DFT results

CdHg2ZnTe4 (space group Amm2) | Stillinger-Weber (force field) | volume: 32.4 Å³/atom
MgIn10SnTe12Se6 (space group P1) | r²SCAN+rVV10 | volume: 33.8 Å³/atom
Bi10Se3 (space group R-3m, No. 166) | r²SCAN+rVV10 | volume: 32.8 Å³/atom
K2CePaSe4 (space group P2/m) | r²SCAN+rVV10 | volume: 30.4 Å³/atom
CsRbInBr5 (space group Pmmm, No. 47) | SevenNet-l3i5 (machine-learned potential) | volume: 42.9 Å³/atom
CaF2-type NiSi2 | mBEEF | volume: 12.8 Å³/atom [lab value: volume = 13.17 Å³/atom (diffraction)]
Th6MnHg2 (space group P-62m, No. 189) | r2SCAN meta-GGA | volume: 28.1 Å³/atom
La2Sn3Bi3 (space group Pmmm, No. 47) | r²SCAN+rVV10 | volume: 29.2 Å³/atom
Mn2Au2O5 (space group P2/m, No. 10) | r²SCAN+U | volume: 12.0 Å³/atom
Sc4PdPt2Ga (space group R-3m) | HSE06 hybrid DFT | volume: 18.1 Å³/atom
Sc5Hf5Ge6 (space group Amm2, No. 38) | r2SCAN meta-GGA | volume: 19.2 Å³/atom
Au2AgZn (space group P4/mmm, No. 123), at a pressure of 12 GPa | HISS | volume: 15.4 Å³/atom
Hf2TaC (space group P-1, No. 2) | r2SCAN meta-GGA | volume: 16.8 Å³/atom
CsTiNb2W8Si22N44 (space group Pm, No. 6) | r2SCAN meta-GGA | volume: 13.5 Å³/atom
Cs2ThS3 (space group C2/m, No. 12) | r²SCAN+rVV10 | volume: 33.8 Å³/atom
Cu2MgSiSe3S (space group Cm) | r2SCAN meta-GGA | volume: 21.0 Å³/atom
ThBr3Cl (space group C2/m, No. 12) | r²SCAN+rVV10 | volume: 31.7 Å³/atom
Ba4SbBr3 (space group P2/c, No. 13) | r²SCAN+rVV10 | volume: 37.9 Å³/atom
quartz-type AlAsO4 | r2SCAN meta-GGA | volume: 13.8 Å³/atom [lab value: volume = 13.68 Å³/atom (diffraction)]
Co8Ni (space group I4/mmm, No. 139) | r2SCAN meta-GGA | volume: 10.8 Å³/atom
La3Pd2B2N3 (space group I4/mmm, No. 139) | r2SCAN meta-GGA | volume: 15.3 Å³/atom
Hf2Zr2TiC4N (space group C2/m, No. 12) | r2SCAN meta-GGA | volume: 12.1 Å³/atom
La2Y3Au4 (space group P21/c) | r2SCAN meta-GGA | volume: 26.6 Å³/atom
CdGaBiSe (space group R3m, No. 160) | DFT-LDA | volume: 29.0 Å³/atom
RbAgB2Br8 (space group R-3, No. 148) | r²SCAN+rVV10 | volume: 27.1 Å³/atom
CaU(PO4)2 (space group Pnma, No. 62) | r²SCAN+U | volume: 12.5 Å³/atom [lab value: volume = 12.39 Å³/atom (diffraction)]
ScSeF (space group C2/m, No. 12) | rVV10 | volume: 18.4 Å³/atom
KNa4FeO4 (space group Pbca, No. 61) | r²SCAN+U | volume: 14.7 Å³/atom
In2Ga4NP4As (space group P1), -0.5% biaxial strain in the (100) plane | HSE06 hybrid DFT | volume: 20.4 Å³/atom
Y2Pd3PtGa4 (space group P-4m2, No. 115) | r2SCAN meta-GGA | volume: 18.2 Å³/atom
calcium-ferrite-type CaGa2O4 (space group Pnma, No. 62) | r²SCAN0 | volume: 10.1 Å³/atom [lab value: CaGa2O4 (P21/c): volume = 13.29 Å³/atom (diffraction)]
La2Ni3Sn5 (space group Ibam, No. 72) | r2SCAN meta-GGA | volume: 21.7 Å³/atom